First-principles data

Cu2MnAlSe4 (I-4) by DFT-r2SCAN → average volume per atom 22.0 Å³/atom
BaMgIn3 (I-4m2), (001) biaxial strain, ε = +0.5% by DFT-r2SCAN → average volume per atom 29.7 Å³/atom
Ti3GaC (C2/m) by DFT-r2SCAN → average volume per atom 14.2 Å³/atom
HfTi2Al4 (I4/mmm) by DFT-r2SCAN → average volume per atom 16.9 Å³/atom
MgAlIn2 (F222) by DFT-r2SCAN → average volume per atom 21.9 Å³/atom
Cs3Ag2ZnF9 (P4/mmm) by DFT-r2SCAN → average volume per atom 16.6 Å³/atom
Y3Sc2Al3 (Immm) by DFT-r2SCAN → average volume per atom 23.9 Å³/atom
Zr4GaSnC2 (P-6m2) by DFT-r2SCAN → average volume per atom 17.5 Å³/atom
Zn3Hg2S4Te (Imm2), (001) biaxial strain, ε = -1.6% by DFT-r2SCAN → average volume per atom 23.4 Å³/atom
Pb4Sn2S2Te3Se (Amm2) by MACE-MPA-0 (machine-learned potential) → average volume per atom 31.6 Å³/atom
CaPb2Sn3Te6 (C2/m) by r²SCAN+rVV10 → average volume per atom 32.8 Å³/atom
B1 KCl by SevenNet-0 (machine-learned potential) → average volume per atom 32.3 Å³/atom [experiment: volume = 30.94 Å³/atom (diffraction)]
SrAuP (Cmcm) by PET-OMat-S (machine-learned potential) → average volume per atom 23.6 Å³/atom
Ba4O3 (Pm-3m) by DFT-r2SCAN → average volume per atom 24.7 Å³/atom
K3LaSb2O6 (P-3m1) by DFT-r2SCAN → average volume per atom 20.0 Å³/atom
Ba5O(AsO4)3 (P63/m) by DFT-r2SCAN → average volume per atom 17.9 Å³/atom
MnNi4In (F-43m) by DFT-r2SCAN → average volume per atom 12.7 Å³/atom
open-framework Si (Si24) by DFT-r2SCAN → average volume per atom 21.7 Å³/atom [experiment: Si (Fd-3m): volume = 20.02 Å³/atom (300 K, diffraction)]
Ra3In2O5Cl2 (I4/mmm) by DFT-r2SCAN → average volume per atom 19.9 Å³/atom
CoPb2 (I4/mcm) by DFT (LDA) → average volume per atom 19.6 Å³/atom
NaIrCl4 (C2/m) by r²SCAN+rVV10 → average volume per atom 22.1 Å³/atom
Cs2TeO2F4 (I4/mmm) by DFT-r2SCAN → average volume per atom 21.6 Å³/atom
SnGeSe2 (P4/mmm) by DFT-PBEsol → average volume per atom 24.0 Å³/atom
TiRhSi (P-62m) by DFT-r2SCAN → average volume per atom 14.3 Å³/atom